Computed values

crystal & symmetry & system & method & theoretical band gap [eV] & expt. \\
\hline
PbRbCl$_{2}$F & Amm2, #38 & - & HSE06 hybrid DFT & 3.65 & - \\
NaCl-type hafnium(IV) carbide & - & -1% (001) biaxial strain & PBEsol+SOC & 0.00 & - \\
ZnSiN$_{2}$ (zinc silicon nitride) & P3m1, #156 & -1% (10-10) biaxial strain & DFT (PBE) & 0.62 & - \\
Cs$_{2}$SnCl$_{6}$ (cesium hexachlorostannate(IV)) & I4/mmm, #139 & - & PBE0 & 4.70 & Cs2SnCl6 (Fm-3m): optical gap = 4.89 eV (powder, diffuse reflectance) \\